crystal  symmetry  system  functional  result  lab value
AgCu2Al2  No. 127  -  EAM (force field)  shear modulus (Hill average) 21.85 GPa; Young's modulus (Hill average) 61.23 GPa; elastic constant C11 112.5 GPa; elastic constant C12 102.3 GPa; elastic constant C13 85.46 GPa; elastic constant C33 166.6 GPa  -
CdGa2GeAs4  No. 121  on the lattice of CdGa2SnAs4  r2SCAN  shear modulus (Hill average) 36.06 GPa; Young's modulus (Hill average) 87.10 GPa; elastic constant C11 84.32 GPa; elastic constant C12 34.65 GPa; elastic constant C13 31.45 GPa; elastic constant C33 83.56 GPa  -
Ag2ZnSiS4  I-42m  -  PET-OMat-S (machine-learned potential)  shear modulus (Hill average) 23.47 GPa; Young's modulus (Hill average) 62.44 GPa; elastic constant C11 77.32 GPa; elastic constant C12 50.33 GPa; elastic constant C13 51.17 GPa; elastic constant C33 94.75 GPa  -
SrMg2Pt  No. 160  -  PET-MAD-S 1.6 (machine-learned potential)  shear modulus (Hill average) 18.98 GPa; Young's modulus (Hill average) 49.37 GPa; elastic constant C11 80.98 GPa; elastic constant C12 40.65 GPa; elastic constant C13 21.73 GPa; elastic constant C33 55.04 GPa  -
K2Mg2PBi  No. 99  -  PET-MAD-S 1.6 (machine-learned potential)  shear modulus (Hill average) 19.32 GPa; Young's modulus (Hill average) 46.45 GPa; elastic constant C11 65.08 GPa; elastic constant C12 5.49 GPa; elastic constant C13 13.34 GPa; elastic constant C33 41.72 GPa  -
C15 Laves phase TaV2  -  -  MACE-MPA-0 (machine-learned potential)  shear modulus (Hill average) 98.19 GPa; Young's modulus (Hill average) 255.8 GPa; elastic constant C11 352.2 GPa; elastic constant C12 147.8 GPa; elastic constant C44 95.60 GPa; Poisson's ratio (Hill average) 0.302  shear modulus 47.8 GPa (10 K, resonant ultrasound spectroscopy), Poisson's ratio 0.375 (300 K, resonant ultrasound spectroscopy); TaV2 (alloy, Im-3m): Young's modulus 143.8 GPa (295 K, resonant ultrasound spectroscopy)
Sr2ZrHfO6  No. 12  -  PBEsol  shear modulus (Hill average) 84.28 GPa; Young's modulus (Hill average) 215.4 GPa; Poisson's ratio (Hill average) 0.278; longitudinal speed of sound in a polycrystal 6.444 km/s; transverse speed of sound in a polycrystal 3.573 km/s  -
AlNO4  No. 82  -  MACE-MPA-0 (machine-learned potential)  shear modulus (Hill average) 32.04 GPa; Young's modulus (Hill average) 82.65 GPa; elastic constant C11 121.2 GPa; elastic constant C12 12.78 GPa; elastic constant C13 55.76 GPa; elastic constant C33 105.0 GPa  -